At the r2SCAN meta-GGA level, V6Mn5Ru in Immm, No. 71 shows a resistivity times mean free path along worst axis of 15.8 ×10⁻¹⁶ Ω m² and a spin polarisation of current of 58 %.

According to r2SCAN meta-GGA, LaPdF6 in P-1 has a hole mass (at 9° from [110]) of 13 m_e and a hole mass (at 16° from [1−11]) of 24 m_e.

At the r2SCAN+rVV10 level, AgBr (100) [Fm-3m] with a CuAlTe2 (110) [I-42d] overlayer shows a work of separation of 0.54 J/m², a shortest distance across of 2.39 Å and an interface dipole of 0.45 eV.

According to HSE06 + spin-orbit coupling, IrBiP in P21/c has a undoped Seebeck coefficient (300 K) of 144 μV/K, a undoped Seebeck coefficient (600 K) of 71 μV/K and a undoped Seebeck coefficient (900 K) of 31 μV/K.

At the HSE12s level, Na2BiInSe4 in P2/m, No. 10 shows a mean electron effective mass of 0.20 electron masses.

According to HSE06+D3(BJ), CH3N3O2S in P-1 (at 0.5 GPa) has a volume of 11.0 Å³ per atom. Experiment gives CH3N3O2S (P-1) at ambient pressure a volume of 11.45 Å³/atom (120 K, diffraction).

According to r2SCAN+rVV10, Cd2TeSe in P3m1, No. 156 (at T = 300 K) has a cubic forces at classical thermal displacements percent of harmonic of 25, a four phonon percent of heat carrying phonons scattering of 33 and a tunnelling percent of conductivity of 2.

According to HSE06 hybrid DFT, Al_Sn in In4Sn3O12 in P1, No. 1 (site 1a: 0.4 0.69 0.86) has a transition level above valence band (+3/+2) of 0.80 eV, a transition level below conduction band (+3/+2) of 1.94 eV, a transition level above valence band (+2/+1) of 0.91 eV, a transition level below conduction band (+2/+1) of 1.83 eV, a transition level above valence band (+1/-1) of 1.41 eV and a transition level below conduction band (+1/-1) of 1.34 eV.

According to DFT (PBEsol), SrTaP2O8 in C2/m has a lowest optical phonon at the zone centre (negative if imaginary) of 31.25 cm⁻¹.

At the RPA@r2SCAN level, Ta2VSi2Ge in Cmmm shows a formation energy of -0.15 eV per atom.

At the r2SCAN+rVV10 level, NH4AlI4 in I41/a, No. 88 shows a field gradient Vzz (N) of -0.116 ×10²¹ V/m², a field gradient's asymmetry (N) of 0.00, a quadrupole coupling size (N) of 0.057 MHz, a highest NQR line (N) of 0.043 MHz, a field gradient Vzz (H) of 3.00 ×10²¹ V/m² and a field gradient's asymmetry (H) of 0.01.

According to r2SCAN+rVV10 with HSE06 band edges, Cd on Ge's site in chalcopyrite CdGeAs2 in I-42d (remark: further charges may be stable) has a transition level above valence band (-1/-2) of 0.28 eV and a transition level below conduction band (-1/-2) of 0.24 eV.

According to r2SCAN shifted to the HSE06 gap, CaZrN2 in R-3m has a calculated onset above band gap of 0.73 eV, an onset of direct absorption at 10 per μm of 2.27 eV, a direct absorption at 589 nm of 0.00 per μm and an efficiency of an ideal solar cell 0.5 μm thick by direct absorption of 11.6 %.

At the r2SCAN+U shifted to the HSE06 gap level, LiNiIrO4 in Imma shows a calculated onset above band gap of 0.00 eV, an onset of direct absorption at 10 per μm of 1.28 eV, a direct absorption at 589 nm of 27 per μm and an efficiency of an ideal solar cell 0.5 μm thick by direct absorption of 25.3 %.

According to r2SCAN meta-GGA, Y2CF2 in P-3m1 (at 300 K) has a cubic forces at classical thermal displacements percent of harmonic of 15, a four phonon percent of heat carrying phonons scattering of 7 and a tunnelling percent of conductivity of 3.

At the r2SCAN+U level, BaFe12O19 in P63/mmc, No. 194 shows an other spins edge below the valence band top of 0.36 eV and an other spins edge above the conduction band bottom of 0.33 eV.

At the r2SCAN+rVV10 level, Y4BiSe3 in Pm-3m, No. 221 shows a ratio of the second-greatest to the greatest of the three principal plasma energies of 1, a share of sunlight that a flat surface absorbs of 47 %, a transmittance of daylight through a film 200 nm thick of 2 %, a plasmonic quality −ε1/ε2 at 555 nm of 0.00, a reflectance at 555 nm of 14 % and a contrast of the reflectance between polarisations at 555 nm of 0 points.

According to r2SCAN meta-GGA, BaGeTeO6 in P312, No. 149 has an electronic permittivity of 3.24, an ionic permittivity of 6.45, a refractive index of 1.80, a birefringence of 0.113, a reflectance below the gap of 0.082 and an electronic polarisability of 13.5 Å³ per formula unit.

According to r2SCAN meta-GGA, TaNb2B4 in Immm, No. 71 has a resistivity times mean free path along worst axis of 12.7 ×10⁻¹⁶ Ω m².

According to r2SCAN shifted to the HSE06 gap, YAlGeO5 in Pbam, No. 55 has a refractive index at 589 nm (along a) of 1.85, a refractive index at 589 nm (along b) of 1.90 and a refractive index at 589 nm (along c) of 1.87.

According to r2SCAN meta-GGA, SrPt12B6 in R-3m has a states at the Fermi level of 0.30 per eV per atom.

At the r2SCAN meta-GGA level, YPO4 in P21/c shows a mean phonon frequency (Y) of 174 cm-1, a mean phonon frequency (P) of 652 cm-1 and a mean phonon frequency (O) of 517 cm-1.

At the r2SCAN meta-GGA level, BeB2O4 in Pna21 shows a net magnetic moment of 0.00 μB per atom.

According to r2SCAN meta-GGA, Ba2PdIn3 in Cm, No. 8 has a resistivity times mean free path along worst axis of 93.4 ×10⁻¹⁶ Ω m².

At the r2SCAN meta-GGA level, Li2CrTiSe4 in P2/m, No. 10 shows a states at the Fermi level of 0.28 per eV per atom.

According to r2SCAN meta-GGA, La2MnAuN in P4/mmm has a largest spin moment within a sphere of 2.96 μB.

According to r2SCAN+rVV10, K2CeUTe4 in P2/m, No. 10 has a magnetisation of 0.16 T.

At the r2SCAN meta-GGA level, Rh6GeAs3 in P-6m2, No. 187 shows a formation energy of -0.51 eV per atom.

At the PET-OMat-S (machine-learned potential) level, Au3Li4 in Immm, No. 71 shows a lowest optical phonon at the zone centre (negative if imaginary) of 26.21 cm⁻¹.

According to r2SCAN+rVV10, ZrSeS in P3m1, No. 156 has an electron mass in the lightest direction of 0.51 mₑ, an electron mass in the heaviest direction of 1.89 mₑ, an electrons' distance to the next band at their edge of 2.27 eV, an electrons' least distance to the next band, among the states near their edge of 2.08 eV, a distance from the electrons' edge to the other spin's of 0.00 eV and a hole mass in the lightest direction of 0.58 mₑ.

At the r2SCAN meta-GGA level, Sc5In2O2 in Imma, No. 74 shows a shear modulus of 49 GPa and a Young's modulus of 124 GPa.

According to r2SCAN meta-GGA, Ba2Ni3As4 in Fmmm, No. 69 has an elastic constant (C44) of 4.5 GPa, an elastic constant (C55) of 25.3 GPa and an elastic constant (C66) of 24.6 GPa.